orthorhombic In2ScLa2 in Immm | DFT (r2SCAN) | energy above the hull (EAH): 60 meV atom⁻¹ | cohesive energy: 3.84 eV atom⁻¹ | electronic density of states at the Fermi level N(E_F): 0.90 per eV per atom | band value of the electronic specific heat coefficient: 10.60 mJ/(mol K²) | density: 5.81 g/cm³
orthorhombic GaPd14Ge in Amm2 | DFT (r2SCAN) | energy above the hull (EAH): 66 meV atom⁻¹ | cohesive energy: 4.19 eV atom⁻¹ | electronic density of states at the Fermi level N(E_F): 1.04 per eV per atom | band value of the electronic specific heat coefficient: 39.0 mJ/(mol K²) | density: 11.37 g/cm³
hexagonal Ir3La7 in P6_3mc | DFT (r2SCAN) | energy above the hull (EAH): 0.0 meV atom⁻¹ | cohesive energy: 5.52 eV atom⁻¹ | electronic density of states at the Fermi level N(E_F): 1.05 per eV per atom | band value of the electronic specific heat coefficient: 24.8 mJ/(mol K²) | density: 8.70 g/cm³ | E_form (SOC): -0.621 eV atom⁻¹ [observed: Sommerfeld coefficient = 49.6 mJ/(mol K²) (below 5 K, by heat capacity, on a single crystal)]
Cu2Ag2Au7 in Imm2 | DFT (r2SCAN) | energy above the hull (EAH): 84 meV atom⁻¹ | cohesive energy: 3.38 eV atom⁻¹ | electronic density of states at the Fermi level N(E_F): 0.26 per eV per atom | band value of the electronic specific heat coefficient: 6.8 mJ/(mol K²) | density: 15.33 g/cm³ | E_form (SOC): 0.026 eV atom⁻¹
Nb2Se3 in P21/m | DFT (r2SCAN) | energy above the hull (EAH): 38 meV atom⁻¹ | cohesive energy: 5.09 eV atom⁻¹ | electronic density of states at the Fermi level N(E_F): 0.40 per eV per atom | band value of the electronic specific heat coefficient: 4.70 mJ/(mol K²) | density: 6.80 g/cm³ [observed: Sommerfeld coefficient = 9.95 mJ/(mol K²) (by relaxation calorimetry, on a flux-grown single crystal), density = 7.012 g/cm³ (Mo2S3 type, X-ray density, X-ray diffraction)]
orthorhombic Zn2Au9Sc3 in Immm | DFT (r2SCAN) | energy above the hull (EAH): 111 meV atom⁻¹ | cohesive energy: 3.80 eV atom⁻¹ | electronic density of states at the Fermi level N(E_F): 0.46 per eV per atom | band value of the electronic specific heat coefficient: 15.3 mJ/(mol K²) | density: 13.18 g/cm³ | E_form (SOC): -0.544 eV atom⁻¹
rhombohedral Ga3Co8Fe4Ge in R-3m | DFT (r2SCAN) | energy above the hull (EAH): 0.0 meV atom⁻¹ | cohesive energy: 4.55 eV atom⁻¹ | electronic density of states at the Fermi level N(E_F): 0.26 per eV per atom | band value of the electronic specific heat coefficient: 9.6 mJ/(mol K²) | density: 8.87 g/cm³
ZrRhGa in P63/mmc | DFT (r2SCAN) | energy above the hull (EAH): 77 meV atom⁻¹ | cohesive energy: 5.48 eV atom⁻¹ | electronic density of states at the Fermi level N(E_F): 0.61 per eV per atom | band value of the electronic specific heat coefficient: 4.32 mJ/(mol K²) | density: 8.88 g/cm³
SrNiZn3 in Pm-3m | DFT (r2SCAN) | energy above the hull (EAH): 58 meV atom⁻¹ | cohesive energy: 2.38 eV atom⁻¹ | electronic density of states at the Fermi level N(E_F): 0.33 per eV per atom | band value of the electronic specific heat coefficient: 3.90 mJ/(mol K²) | density: 5.74 g/cm³
cubic GaMgScY in F-43m | DFT (r2SCAN) | energy above the hull (EAH): 88 meV atom⁻¹ | cohesive energy: 3.54 eV atom⁻¹ | electronic density of states at the Fermi level N(E_F): 0.62 per eV per atom | band value of the electronic specific heat coefficient: 5.88 mJ/(mol K²) | density: 4.25 g/cm³
orthorhombic AgPdLa2 in Amm2 | DFT (r2SCAN) | energy above the hull (EAH): 27 meV atom⁻¹ | cohesive energy: 4.24 eV atom⁻¹ | electronic density of states at the Fermi level N(E_F): 0.98 per eV per atom | band value of the electronic specific heat coefficient: 9.24 mJ/(mol K²) | density: 7.50 g/cm³
tetragonal Ga4Zn3Sr2Ge in P-4m2 | DFT (r2SCAN) | energy above the hull (EAH): 54 meV atom⁻¹ | cohesive energy: 2.72 eV atom⁻¹ | electronic density of states at the Fermi level N(E_F): 0.32 per eV per atom | band value of the electronic specific heat coefficient: 7.6 mJ/(mol K²) | density: 5.88 g/cm³
tetragonal Pt6FeZr in P4/mmm | DFT (r2SCAN) | energy above the hull (EAH): 2 meV atom⁻¹ | cohesive energy: 6.26 eV atom⁻¹ | electronic density of states at the Fermi level N(E_F): 0.49 per eV per atom | band value of the electronic specific heat coefficient: 9.20 mJ/(mol K²) | density: 17.67 g/cm³ | E_form (SOC): -0.680 eV atom⁻¹
tetragonal Zn3Au4MgSr2 in P-4m2 | DFT (r2SCAN) | energy above the hull (EAH): 21 meV atom⁻¹ | cohesive energy: 2.92 eV atom⁻¹ | electronic density of states at the Fermi level N(E_F): 0.40 per eV per atom | band value of the electronic specific heat coefficient: 9.5 mJ/(mol K²) | density: 9.00 g/cm³ | E_form (SOC): -0.586 eV atom⁻¹
tetragonal Ga4Au3Ba2Ge in P-4m2 | DFT (r2SCAN) | energy above the hull (EAH): 16 meV atom⁻¹ | cohesive energy: 3.55 eV atom⁻¹ | electronic density of states at the Fermi level N(E_F): 0.50 per eV per atom | band value of the electronic specific heat coefficient: 11.8 mJ/(mol K²) | density: 8.89 g/cm³ | E_form (SOC): -0.601 eV atom⁻¹
MnCo2NiGa4 in R-3m | DFT (r2SCAN) | energy above the hull (EAH): 102 meV atom⁻¹ | cohesive energy: 3.77 eV atom⁻¹ | electronic density of states at the Fermi level N(E_F): 0.30 per eV per atom | band value of the electronic specific heat coefficient: 5.60 mJ/(mol K²) | density: 8.54 g/cm³